{"formula": "Cr4Al3", "sg": "I4/mmm", "case": "-1.6% biaxial strain in the (001) plane", "xc": "DFT (r2SCAN)", "remark": "doubtful", "volume [Å³/atom]": 13.2}
{"formula": "Bi1 Li3 O4", "sg": "I-43m, cubic", "xc": "DFT-PBEsol", "volume [Å³/atom]": 10.2}
{"formula": "CaWO4", "sg": "I41/a", "xc": "PET-OMat-S (machine-learned potential)", "volume [Å³/atom]": 13.6, "expt.": "volume 13.02 Å³/atom (298 K, diffraction)"}
{"formula": "Hf1 S6 Se4 Sn4", "sg": "P3m1, trigonal", "case": "biaxial ε_∥ = -0.75%, (0001) plane", "xc": "r2SCAN+D3(BJ)", "volume [Å³/atom]": 23.8}
{"formula": "C1 Ge5 Sn2", "sg": "R3m, rhombohedral", "xc": "DFT (r2SCAN)", "volume [Å³/atom]": 22.3}
{"formula": "Al1 Ga2 Zr6", "sg": "P-62m, hexagonal", "xc": "DFT (r2SCAN)", "volume [Å³/atom]": 21.0}
{"formula": "Ba1 In2 La2 S7", "sg": "Pbam, orthorhombic", "xc": "DFT (r2SCAN)", "volume [Å³/atom]": 24.9}
{"formula": "Ga4 Pt3", "sg": "C2/m, monoclinic", "xc": "DFT (r2SCAN)", "volume [Å³/atom]": 18.0}
{"formula": "F6 K1 Pd1 Rb2", "sg": "I4/m, tetragonal", "xc": "DFT (r2SCAN)", "volume [Å³/atom]": 17.9}
{"formula": "Al1 Ni1 Pd1 Ti1", "sg": "F-43m, cubic", "xc": "DFT (LDA)", "volume [Å³/atom]": 13.3}
{"formula": "Cu1 Hf1 S3 Tl1", "sg": "Cmcm, orthorhombic", "xc": "DFT (r2SCAN)", "volume [Å³/atom]": 21.5}
{"formula": "B2 PdAl", "xc": "rVV10", "volume [Å³/atom]": 14.8}
{"formula": "Ca1 Pt2 Y1", "sg": "P4/mmm, tetragonal", "xc": "HSEsol+SOC", "volume [Å³/atom]": 20.6}
{"formula": "Ge1 O6 Sc2 Zn1", "sg": "R3, rhombohedral", "xc": "HISS+SOC", "volume [Å³/atom]": 10.7}
{"formula": "Co1 O5 Rb6 Zn1", "sg": "Cm, monoclinic", "xc": "r2SCAN+U", "volume [Å³/atom]": 22.3}
{"formula": "F1 O7 Ta3", "sg": "Cmmm, orthorhombic", "xc": "DFT (r2SCAN)", "volume [Å³/atom]": 12.1}